* Mg2CdSe3 [No. 9], 300 K: r²SCAN+rVV10 phonon thermal conductivity (κph) 5.4 W m-1 K-1, kL (no isotope scattering) 5.5 W m-1 K-1, phonon thermal conductivity for a grain size of 100 nm 2.7 W m-1 K-1, lattice thermal diffusivity (D_lat) 3.7 mm²/s, constant-volume heat capacity 1.44 MJ/(m³ K), heat-capacity-weighted relative anharmonic linewidth (% of phonon frequency) 1.0
* YFeIrSi2 [I-4m2]: DFT (r2SCAN) formation energy per atom -0.87 eV atom⁻¹
* LiMnGeO4 [No. 74]: r²SCAN+U splitting between the top valence band and the next same-spin band 1.70 eV
* beta-LiAsSe2: DFT (r2SCAN) vibrational Helmholtz energy A_vib at 50 K 27 meV per atom, vibrational Helmholtz energy A_vib at 100 K 22 meV per atom, vibrational Helmholtz energy A_vib at 200 K 0.0 meV per atom, vibrational Helmholtz energy A_vib at 298 K -34 meV per atom, vibrational Helmholtz energy A_vib at 600 K -179 meV per atom, vibrational Helmholtz energy A_vib at 1000 K -432 meV per atom
* Ca2SiAl [No. 63], lattice fixed to that of Ca2GaAl: DFT (r2SCAN) DOS near EF (about ±0.2 eV) 0.516 states/eV per atom
* BaNiO3 [No. 186]: HSE06+BSE first bright exciton energy EX 2.860 eV
* Y3PBi2 [P-3m1]: MACE-MPA-0 (machine-learned potential) wavenumber of the lowest-lying optical phonon at the Brillouin zone centre (negative if imaginary) 68.62 1/cm
* TlYSe2(10-14) slab [No. 166]: r²SCAN+rVV10 surface ionisation energy I at the semilocal level 4.13 eV, surface electron affinity χ from a semilocal functional 2.83 eV
* Ca2PtAu [No. 38]: DFT (r2SCAN) unit-cell parameter a 4.477 Å, cell parameter along the b axis 3.955 Å, lattice constant c 10.79 Å, crystal density 8.211 g/cc, average nearest-neighbor distance ⟨dNN⟩ 2.919 Å, min. Ca–1NN distance 3.015 Å
* MgZn2S3 [Cmc21], at 600 K: DFT (r2SCAN) phonon thermal conductivity (κph) 6.9 W m-1 K-1, kL (no isotope scattering) 7.0 W m-1 K-1, phonon thermal conductivity for a grain size of 100 nm 3.5 W m-1 K-1, lattice thermal diffusivity (D_lat) 3.5 mm²/s, constant-volume heat capacity 1.95 MJ/(m³ K), heat-capacity-weighted relative anharmonic linewidth (% of phonon frequency) 3.1
* In31GaN32 [No. 221]: r²SCANh computed band gap 1.09 eV
* Bi7O5F11 [No. 5]: r²SCAN+D4 computed band gap 4.53 eV [experiment: band gap 4.05 eV (UV-vis diffuse reflectance)]
* Ca3SnTe4 [No. 123]: r²SCAN + SOC (remark: The undoped crystal's own electrons and holes change the coefficient by 10 μV/K or more up to 10¹⁸ per cm³ at 900 K, and the second set's often at heavier doping and lower temperature too. Those values hang on the gap, and on giving electrons and holes the same relaxation time. r2SCAN usually makes a gap too narrow. HSE06 gives these bands a gap of 0.86 eV) Seebeck tensor component Saa at 600 K without doping 92 μV/K, Seebeck tensor component Saa at 900 K without doping 37 μV/K, undoped thermopower at 600 K with ∇T along c -623 μV/K, undoped thermopower at 900 K with ∇T along c -480 μV/K
* BaPt3Si [No. 99]: DFT (r2SCAN) electron-phonon resistivity at 300 K 14.1 μΩ·cm
* InAl4Sb4As [No. 8]: hybrid DFT (HSE06) (remark: without LO-TO splitting) highest Γ-point phonon frequency 339 1/cm
* VZnC [No. 1]: DFT (r2SCAN) magnetic moment 0.00 μB/atom